Within r2SCAN+rVV10, Ba₂Ca₂P₂O (I4/mmm) is found to have a rms displacement along one axis at 298 K (Ba) of 0.100 Å, a rms displacement along one axis at 298 K (Ca) of 0.096 Å, a rms displacement along one axis at 298 K (P) of 0.094 Å and a rms displacement along one axis at 298 K (O) of 0.089 Å.

Within r²SCAN, Tl3MnCr2S6 (C2/m) is found to have a states at Fermi level with spin-orbit coupling of 0.26 per eV per atom.

Within HSE06, TiNbSb (I4mm) is found to have a density of states within about 0.2 eV of the Fermi level of 0.416 states/eV per atom, a mean Fermi velocity of 5.022 10⁵ m/s, a shear modulus (Hill average) of 89.85 GPa, a Young's modulus (Hill average) of 226.0 GPa, an elastic constant C11 of 244.1 GPa and an elastic constant C12 of 106.9 GPa.

Within r2SCAN+U, MgNi₄O₈ (R3̄m) is found to have an isochoric specific heat at 298 K of 0.569 J/(g K).

MgZnSSe (R3m) was studied in TASK, where its calculated band gap equals 3.2 eV.

NaLiCeBr₆ (P3̄1c) was studied in r2SCAN+rVV10, where its calculated band gap equals 1.4 eV.

A V(Ca) center in Ca₂(Se₂O₅)(SeO₃) (P1̄) (most favourable growth environment for this defect, position 2i, (x, y, z) = (0.26, 0.54, 0.65)) was studied in r2SCAN with HSE06 band edges (remark: further charges may be stable), where its formation energy with Fermi level in mid gap equals 1.41 eV.

Measurements on Bi2O3 (Pccn) find a volume of 17.62 Å³/atom (293 K, diffraction). ε-Bi₂O₃ (spin polarization neglected) was studied in r2SCAN+rVV10, where its volume equals 17 Å³/atom.

Within r²SCAN, La2AuZn4Ge3 (P-4m2) is found to have an electrons per atom (filled shells, Zn 3d) of 9.9, a band centre from the Fermi level (filled shells, Zn 3d) of -7.89 eV, an electrons per atom (filled shells, Ge 4s) of 1.6, a band centre from the Fermi level (filled shells, Ge 4s) of -9.04 eV, an electrons per atom (filled shells, Ge 4p) of 3.6 and a band centre from the Fermi level (filled shells, Ge 4p) of -3.19 eV.

Within r²SCAN, RbNb₃O₈ (Pmmn) is found to have a nearest neighbours (Nb–O) of 1.75 Å and a nearest neighbours (Rb–O) of 2.79 Å.

In experiments on ScNi2 (Fd-3m), the volume is 13.72 Å³/atom (diffraction). cubic Laves phase ScNi₂ was studied in PBEsol, where its volume equals 13 Å³/atom.

Within r2SCAN+U, CuFe₂Nb₃O₁₂ (P1̄) is found to have a formation energy of -2.2 eV/atom.

Within AFQMC on cohesion (against r2SCAN+rVV10), In₂AlAsSe₃ (Cm) is found to have a correction by AFQMC to the cohesive energy of -0.07 eV per atom.

Li2VO(P2O7) (P21/c) was studied in r2SCAN+U, where its mean Bader charge (Li) equals 0.92 e, its mean Bader charge (V) equals 2.21 e, its mean Bader charge (P) equals 3.88 e and its mean Bader charge (O) equals -1.48 e.

A nearest-neighbor C(N)–Mg(Al) pair in AlN was studied in HSE06 (remark: C_N–Mg_Al(+5) can rearrange into a lower defect; C_N–Mg_Al(+5) may not be converged; C_N(+5) may not be converged), where its binding energy (positive if they attract) (C_N(+5) + Mg_Al(0) → C_N–Mg_Al(+5)) equals 2.89 eV.

NbS (P-6m2) was studied in r²SCAN, where its vibrational free energy (50 K) equals 46 meV/atom, its vibrational free energy (100 K) equals 44 meV/atom, its vibrational free energy (200 K) equals 33 meV/atom, its vibrational free energy (298 K) equals 12 meV/atom, its vibrational free energy (600 K) equals -92 meV/atom and its vibrational free energy (1000 K) equals -288 meV/atom.

Within r²SCAN, CaPb(CO₃)₂ (R3̄) is found to have a field gradient Vzz (C) of 3.01 ×10²¹ V/m², a field gradient's asymmetry (C) of 0.00, a field gradient Vzz (O) of 11.9 ×10²¹ V/m², a field gradient's asymmetry (O) of 0.94, a quadrupole coupling size (O) of 7.34 MHz and a highest NQR line (O) of 1.96 MHz.

Ga₃Al₂Sb₅ (Imm2) was studied in PBEsol, where its lowest optical phonon at the zone centre (negative if imaginary) equals 47.26 cm⁻¹, its mean lattice thermal conductivity at 300 K equals 28.62 W/(m K) and its mean lattice thermal conductivity at 300 K with a single isotope of each element equals 29.16 W/(m K).

A V(Te) center in TeSe₅ (C2) was studied in r2SCAN+rVV10 with HSE06 band edges (remark: further charges may be stable; From another starting structure this defect rearranged the whole cell, so a lower form exists, its energies are upper limits, and its levels may be wrong), where its emission width at 300 K (electron capture at charge -1) equals 0.24 eV.

amorphous antimony-tellurium-sulfur (16 at.% Sb, 57 at.% Te and 27 at.% S) was studied in r2SCAN+rVV10 (remark: a learned potential made the glass), where its harmonic heat capacity (100 K) equals 0.187 J/(g K), its harmonic heat capacity (150 K) equals 0.214 J/(g K), its harmonic heat capacity (200 K) equals 0.226 J/(g K), its harmonic heat capacity (250 K) equals 0.233 J/(g K), its harmonic heat capacity (300 K) equals 0.237 J/(g K) and its harmonic heat capacity (400 K) equals 0.241 J/(g K).

Within r²SCAN, Ti₂Bi (I4/mmm) is found to have a site moments (Ti) of 0.41 μB and a site moments (Bi) of -0.06 μB.

YScAu₂Si₂ (P3m1) was studied in r²SCAN, where its shear modulus equals 56.8 GPa, its Young's modulus equals 146 GPa, its Poisson ratio equals 0.29, its density equals 8.49 g/cm³, its hydrostatic bulk modulus equals 107 GPa and its universal anisotropy index equals 0.41.

Within r2SCAN with HSE06 band edges, a Geᵢ center in Zr₃GeO₈ (I4̄2m) (remark: further charges may be stable) is found to have a zero phonon line (electron capture at charge +3) of 2.87 eV and a mean phonon energy (electron capture at charge +3) of 56 meV.

Within r²SCAN, Y2RhAgAl4 (Amm2) is found to have an elastic constant (C11) of 145 GPa, an elastic constant (C12) of 89.0 GPa, an elastic constant (C13) of 39.9 GPa, an elastic constant (C22) of 174 GPa, an elastic constant (C23) of 71.7 GPa and an elastic constant (C33) of 136 GPa.

Within r²SCAN, Cl substituting for N in Hf3ZrCN3 (Pm-3m) (1 in 12) is found to have a density of states within about 0.4 eV of the Fermi level of 0.269 states/eV per atom.

Within HSE06, Pt₂SSe (P4̄m2) is found to have a lattice constant a of 3.592 Å, a lattice constant c of 6.215 Å, a density of 10.38 g/cm³, a mean distance to the nearest neighbour of 2.356 Å, a shortest distance from S to its first shell of neighbours of 2.336 Å and a longest distance from S to its first shell of neighbours of 2.336 Å.

Ba₂Pd₂Si₃Ge₃ (C2) was studied in PBEsol, where its calculated band gap equals 0.0 eV.

Within r2SCAN with HSE06 band edges, a V(Na) center in NaPrO₂ (I4₁/amd) (remark: further charges may be stable; 4f levels left out) is found to have a transition level above valence band (0/-1) of 0.69 eV and a transition level below conduction band (0/-1) of 4.05 eV.

Within r2SCAN with HSE06 band edges, a P(Si) center in Cu₂MgSiSe₂S₂ (Fmm2) is found to have a zero phonon line (hole capture at charge 0) of 1.37 eV, a relaxation energy (hole capture at charge 0) of 0.36 eV, a mean phonon energy (hole capture at charge 0) of 28 meV, a lower bound on the Huang Rhys factor (hole capture at charge 0) of 12.8, a classical barrier to nonradiative capture (hole capture at charge 0) of 0.72 eV and an emission peak if radiative (hole capture at charge 0) of 1.01 eV.

Within r²SCAN, Ni₅Ir₂Ga (Fmmm) is found to have an absorption of a small sphere in water (400 to 700 nm) of 13 μm²/μm³ and an absorption of a small sphere in water (700 to 1350 nm) of 3.2 μm²/μm³.

Within vdW-DF2, Hf2Ta4NbC7 (I4mm) is found to have a density of states within about 0.4 eV of the Fermi level of 0.321 states/eV per atom.

a (112)-oriented TaNb surface (P4₂/mmc) was studied in r²SCAN, where its work function equals 3.9 eV.